zinc-blende CdO (under an applied pressure of 12 GPa) was studied in PET-OMat-S (machine-learned potential), where its V/N equals 15.4 Å^3/atom. Measurements on CdO (Fm-3m) at ambient pressure find a volume of 12.94 Å³/atom (diffraction).
CuNiS2 (copper nickel sulfide) [I-42d] was studied in r²SCAN, where its V/N equals 16.9 Å^3/atom.
Within PBEsol, FePt5Zn4 [P4/mmm] is found to have a V/N of 13.9 Å^3/atom.
Within optPBE-vdW, Nb6PdAu [Pm-3] is found to have a V/N of 17.8 Å^3/atom.
C3H5BrN2O [P21/c] was studied in r2SCAN+rVV10, where its V/N equals 10.9 Å^3/atom. In experiments on C3H5BrN2O (P21/c), the volume is 11.36 Å³/atom (173 K, diffraction).
In5Ga2As7 (indium gallium arsenide) [R3m] was studied in PBE0, where its V/N equals 26.8 Å^3/atom.
Within r²SCAN, LiMg6GaO8 (lithium magnesium gallium oxide) [Fm-3m] is found to have a V/N of 9.2 Å^3/atom.
Within r²SCAN, Zr3Co2Si4 (zirconium cobalt silicide) [C2/m] is found to have a V/N of 15.3 Å^3/atom.
Au4Al intermetallic [P2_13] was studied in r²SCAN, where its V/N equals 17.0 Å^3/atom. In the lab, Au4Al (P213) shows a volume of 16.59 Å³/atom (diffraction).
Within r2SCAN+D3(BJ), Al3BP3N [Pmm2] is found to have a V/N of 15.4 Å^3/atom.
Within rev-vdW-DF2, Hf2Zr2S7Se [P3m1] is found to have a V/N of 22.5 Å^3/atom.
Mn3Co2RuAs3 (manganese cobalt ruthenium arsenide) [Amm2] was studied in r²SCAN, where its V/N equals 13.7 Å^3/atom.
LaIr12B6 (lanthanum iridium boride) [R-3m] was studied in r²SCAN, where its V/N equals 13.0 Å^3/atom.
ZrS3 [P21/m] was studied in r2SCAN+rVV10, where its V/N equals 20.9 Å^3/atom.
Ba6LaY(BO3)6 [R-3] was studied in r²SCAN, where its V/N equals 14.8 Å^3/atom.
Within r2SCAN+rVV10, CuAlBr4 (copper aluminum bromide) [Pnma] is found to have a V/N of 28.0 Å^3/atom. Experiment gives CuAlBr4 (P-42c) a volume of 29.04 Å³/atom (293 K, diffraction).
Within r2SCAN+rVV10, YbPSe4 [P-1] is found to have a V/N of 26.1 Å^3/atom.
ZrWGe (zirconium tungsten germanide) [P4/nmm] was studied in r²SCAN, where its V/N equals 17.7 Å^3/atom.
AgSb3Te4 [I4/mmm] was studied in r2SCAN+rVV10, where its V/N equals 29.3 Å^3/atom.
33R-SiC was studied in PET-OMat-S (machine-learned potential), where its V/N equals 10.5 Å^3/atom. Experimentally, SiC (P3m1) has a volume of 10.34 Å³/atom (diffraction).
ZnRh2O4 [Fd-3m] was studied in r²SCAN, where its V/N equals 11.1 Å^3/atom. In the lab, ZnRh2O4 (Fd-3m) shows a volume of 11.12 Å³/atom (diffraction).
Within r²SCAN, RaCuP2O7 [P-1] is found to have a V/N of 13.6 Å^3/atom.
Na2PdH2 (sodium palladium hydride) [I4/mmm] was studied in r²SCAN, where its V/N equals 14.1 Å^3/atom.
HfZr5O6 (hafnium zirconium oxide) [P-62m] was studied in TM, where its V/N equals 12.8 Å^3/atom.
Within r²SCAN, KAuO (potassium gold oxide) [I4/mmm] is found to have a V/N of 21.7 Å^3/atom.
4H-Ag [P6_3/mmc] (-2% axial strain in the [0001] direction) was studied in mBEEF, where its V/N equals 17.4 Å^3/atom. In the lab, unstrained Ag (P63/mmc) shows a volume of 18.04 Å³/atom (diffraction).
α-AgGaO2 [R-3m] (at 5 GPa) was studied in PBEsol, where its V/N equals 11.6 Å^3/atom. In the lab, AgGaO2 (Pna21) at ambient pressure shows a volume of 13.59 Å³/atom (293 K, diffraction).
Within r²SCAN, Mg2TiRh2 intermetallic [Cmmm] is found to have a V/N of 17.1 Å^3/atom.
Ag2SbBr6 [Pnnm] was studied in r2SCAN+rVV10, where its V/N equals 28.7 Å^3/atom.
InGa3PSb2As [Pmm2] (-2% axial strain in the [001] direction) was studied in MS1, where its V/N equals 26.4 Å^3/atom.
RbCrO3Cl [P2_1/c] was studied in r²SCAN, where its V/N equals 20.4 Å^3/atom. As measured, RbCrO3Cl (P21/c) has a volume of 20.33 Å³/atom (diffraction).
Zn4HgSeTe4 [P1] (+2.4% biaxial strain in the (001) plane) was studied in r²SCAN, where its V/N equals 29.3 Å^3/atom.